Calculated properties

| formula | symmetry | system | method | result | experimental value |
|---|---|---|---|---|---|
| La2MgPt3Si4 | P-4m2, No. 115 | - | r²SCAN | E above hull 1 meV per atom; energy of cohesion 5.60 eV/atom; total density of states (TDOS) at EF 0.33 per eV per atom; unrenormalised electronic heat capacity coefficient 7.7 mJ/(mol K²); mass per unit volume 8.82 g/cm^3; ΔHf (incl. SOC) -1.063 eV/atom | - |
| PdNi5Te6Se2 | R3m, No. 160 | -1% equibiaxial strain in (0001) | PBEsol+DMFT | Sommerfeld coefficient γ 29.05 mJ/(mol K²) | - |
| Mg4Ag2Al | R-3m, No. 166 | - | r²SCAN | E above hull 82 meV per atom; energy of cohesion 2.38 eV/atom; total density of states (TDOS) at EF 0.32 per eV per atom; unrenormalised electronic heat capacity coefficient 5.25 mJ/(mol K²); mass per unit volume 4.06 g/cm^3 | - |
| CaY2Au3In3 | Amm2, No. 38 | - | r²SCAN | E above hull 7 meV per atom; energy of cohesion 3.91 eV/atom; total density of states (TDOS) at EF 0.46 per eV per atom; unrenormalised electronic heat capacity coefficient 9.72 mJ/(mol K²); mass per unit volume 9.25 g/cm^3; ΔHf (incl. SOC) -0.850 eV/atom | - |
| K2Ti4O9 | C2/m, No. 12 | - | r²SCAN | constant-volume heat capacity at 50 K 42 J/(mol K); constant-volume heat capacity at 100 K 118 J/(mol K); constant-volume heat capacity at 200 K 228 J/(mol K); constant-volume heat capacity at 298 K 285 J/(mol K); constant-volume heat capacity at 600 K 345 J/(mol K); constant-volume heat capacity at 1000 K 363 J/(mol K) | - |
| Li4GeO4 | Cmcm, No. 63 | - | r²SCAN | entropy of lattice vibrations at 50 K 3.6 J/(mol K); entropy of lattice vibrations at 100 K 19.8 J/(mol K); entropy of lattice vibrations at 200 K 72.0 J/(mol K); entropy of lattice vibrations at 298 K 126.0 J/(mol K); entropy of lattice vibrations at 600 K 254.7 J/(mol K); entropy of lattice vibrations at 1000 K 361.8 J/(mol K) | - |
| ZrV4Mo | F-43m, No. 216 | - | r²SCAN | E above hull 86 meV per atom; energy of cohesion 4.98 eV/atom; total density of states (TDOS) at EF 1.54 per eV per atom; unrenormalised electronic heat capacity coefficient 21.72 mJ/(mol K²); mass per unit volume 7.10 g/cm^3 | - |
| solid PtSn | - | - | r²SCAN | volume change on formation from the elements -5.33 %; formation enthalpy -129.20 kJ/mol; E_hull (compound itself excluded from the hull) -24.80 kJ/mol | - |
| NiCo3Te8 | C2/m, No. 12 | - | r²SCAN+rVV10 | E above hull 8 meV per atom; energy of cohesion 3.53 eV/atom; total density of states (TDOS) at EF 0.39 per eV per atom; unrenormalised electronic heat capacity coefficient 10.9 mJ/(mol K²); mass per unit volume 7.69 g/cm^3; ΔHf (incl. SOC) -0.201 eV/atom | - |
| Sc4Cu3Au2 | C2/m, No. 12 | - | r²SCAN | E above hull 86 meV per atom; energy of cohesion 4.29 eV/atom; total density of states (TDOS) at EF 0.58 per eV per atom; unrenormalised electronic heat capacity coefficient 12.24 mJ/(mol K²); mass per unit volume 8.06 g/cm^3; ΔHf (incl. SOC) -0.464 eV/atom | - |
| 2H-NbS2 | - | - | PBEsol+DMFT | Sommerfeld coefficient γ 7.791 mJ/(mol K²) | Sommerfeld coefficient 18.39 mJ/(mol K²) (below 10 K, from the heat capacity, on a polycrystal) |
| MoInO4 | I4_1md, No. 109 | - | PBEsol+DMFT | Sommerfeld coefficient γ 14.880 mJ/(mol K²) | - |
| La9Ru2Ir4 | P-3c1 | - | r²SCAN | E above hull 36 meV per atom; energy of cohesion 5.66 eV/atom; total density of states (TDOS) at EF 0.53 per eV per atom; unrenormalised electronic heat capacity coefficient 18.9 mJ/(mol K²); mass per unit volume 8.34 g/cm^3; ΔHf (incl. SOC) -0.530 eV/atom | - |
| Na2NiF5 | C2/c, No. 15 | - | r²SCAN+U | constant-volume heat capacity at 50 K 31.2 J/(mol K); constant-volume heat capacity at 100 K 80.8 J/(mol K); constant-volume heat capacity at 200 K 142.4 J/(mol K); constant-volume heat capacity at 298 K 168.0 J/(mol K); constant-volume heat capacity at 600 K 190.4 J/(mol K); constant-volume heat capacity at 1000 K 196.0 J/(mol K) | - |
| SrAg4Au | F-43m, No. 216 | - | r²SCAN | E above hull 73 meV per atom; energy of cohesion 3.00 eV/atom; total density of states (TDOS) at EF 0.38 per eV per atom; unrenormalised electronic heat capacity coefficient 5.40 mJ/(mol K²); mass per unit volume 9.61 g/cm^3; ΔHf (incl. SOC) -0.209 eV/atom | - |
| Ni3Ga7 | Im-3m | - | r²SCAN | specific heat (300 K) 0.367 kJ/(kg K); electronic part of the specific heat 2 J/(mol K) | - |
| Ba2ZnF7 | C2/c | - | r²SCAN | E above hull 86 meV per atom; energy of cohesion 4.40 eV/atom; total density of states (TDOS) at EF 0.66 per eV per atom; unrenormalised electronic heat capacity coefficient 15.6 mJ/(mol K²); mass per unit volume 5.00 g/cm^3 | - |
| Ho5Sb3 | P6_3/mcm, No. 193 | - | r²SCAN+rVV10 | E above hull 0.0 meV per atom; total density of states (TDOS) at EF 0.67 per eV per atom; unrenormalised electronic heat capacity coefficient 12.56 mJ/(mol K²); mass per unit volume 9.35 g/cm^3; total magnetization excluding 4f moments 0.81 μB per formula unit; ΔHf (incl. SOC) -1.091 eV/atom | - |
| HfSbTe4 | C2/m | - | r²SCAN+rVV10 | E above hull 54 meV per atom; energy of cohesion 3.74 eV/atom; total density of states (TDOS) at EF 0.47 per eV per atom; unrenormalised electronic heat capacity coefficient 6.66 mJ/(mol K²); mass per unit volume 7.03 g/cm^3; ΔHf (incl. SOC) -0.495 eV/atom | - |
| GaSnON | Pca2_1, No. 29 | - | r²SCAN+rVV10 | constant-volume heat capacity at 50 K 16.0 J/(mol K); constant-volume heat capacity at 100 K 36.4 J/(mol K); constant-volume heat capacity at 200 K 62.4 J/(mol K); constant-volume heat capacity at 298 K 77.2 J/(mol K); constant-volume heat capacity at 600 K 92.8 J/(mol K); constant-volume heat capacity at 1000 K 97.2 J/(mol K) | - |
| Pd8Zn2Bi | C2/m, No. 12 | - | r²SCAN | E above hull 25 meV per atom; energy of cohesion 3.79 eV/atom; total density of states (TDOS) at EF 0.34 per eV per atom; unrenormalised electronic heat capacity coefficient 8.8 mJ/(mol K²); mass per unit volume 11.61 g/cm^3; ΔHf (incl. SOC) -0.312 eV/atom | - |
| GdIn3 | Pm-3m, No. 221 | - | r²SCAN | E above hull 0.0 meV per atom; energy of cohesion 3.33 eV/atom; total density of states (TDOS) at EF 0.46 per eV per atom; unrenormalised electronic heat capacity coefficient 4.32 mJ/(mol K²); mass per unit volume 8.38 g/cm^3 | - |
| Hf6Fe5Co | Immm, No. 71 | (001)-oriented surface, 6.6 Å thick film | PBEsol+DMFT | Sommerfeld coefficient γ 62.80 mJ/(mol K²) | - |
| Pd3NiAu2 | P4/mmm, No. 123 | in the Pd3NiCu2 lattice | PBEsol+DMFT | Sommerfeld coefficient γ 26.874 mJ/(mol K²) | - |
| zircon-type ScVO4 | I41/amd | - | r²SCAN | lowest optical phonon frequency at Γ (imaginary shown as negative) 103.4 cm⁻¹; average linear thermal expansion coefficient at room temperature 5.236 10⁻⁶/K; average Grüneisen parameter at room temperature 1.000; molar heat capacity at constant pressure and 300 K 109.80 J/(mol K); S_298.15 107.46 J/(mol K) | linear thermal expansion coefficient 3.9 10⁻⁶/K (zircon, along a, 293 to 1473 K, high-temperature XRD) |
| LaCoAs | I41md | - | PBEsol+DMFT | Sommerfeld coefficient γ 12.933 mJ/(mol K²) | - |
| LaRhIrO6 | P-31c, No. 163 | - | r²SCAN | constant-volume heat capacity at 50 K 33.3 J/(mol K); constant-volume heat capacity at 100 K 72.0 J/(mol K); constant-volume heat capacity at 200 K 135.9 J/(mol K); constant-volume heat capacity at 298 K 172.8 J/(mol K); constant-volume heat capacity at 600 K 208.8 J/(mol K); constant-volume heat capacity at 1000 K 218.7 J/(mol K) | - |
| ordered SrGe0.25Si0.75 | Pmm2, No. 25 | - | r²SCAN | E above hull 4 meV per atom; energy of cohesion 3.72 eV/atom; total density of states (TDOS) at EF 0.27 per eV per atom; unrenormalised electronic heat capacity coefficient 1.28 mJ/(mol K²); mass per unit volume 3.77 g/cm^3 | - |
| Ni3Ga2Ge | P-6m2, No. 187 | - | PET-MAD, harmonic, on a structure that the potential relaxed and DFT didn't | ω_upper/ω_lower of the lowest phonon gap (MLIP, 1 if none) 1; EZP (ML potential) 32.2 meV per atom; harmonic lattice entropy at 298 K from ML force field phonons 194.4 J/(mol K) | - |
| Pd4AuTe8 | R-3m, No. 166 | - | r²SCAN+rVV10 | E above hull 97 meV per atom; energy of cohesion 3.43 eV/atom; total density of states (TDOS) at EF 0.48 per eV per atom; unrenormalised electronic heat capacity coefficient 14.6 mJ/(mol K²); mass per unit volume 7.91 g/cm^3; ΔHf (incl. SOC) -0.223 eV/atom | - |
| Au4ZnBi | P4/mmm, No. 123 | - | r²SCAN | E above hull 100 meV per atom; energy of cohesion 2.91 eV/atom; total density of states (TDOS) at EF 0.29 per eV per atom; unrenormalised electronic heat capacity coefficient 4.14 mJ/(mol K²); mass per unit volume 15.45 g/cm^3; ΔHf (incl. SOC) 0.017 eV/atom | - |
| Mn3Sb2 | R-3m | - | r²SCAN | E above hull 89 meV per atom; energy of cohesion 3.06 eV/atom; total density of states (TDOS) at EF 0.49 per eV per atom; unrenormalised electronic heat capacity coefficient 5.75 mJ/(mol K²); mass per unit volume 6.94 g/cm^3; ΔHf (incl. SOC) -0.104 eV/atom | - |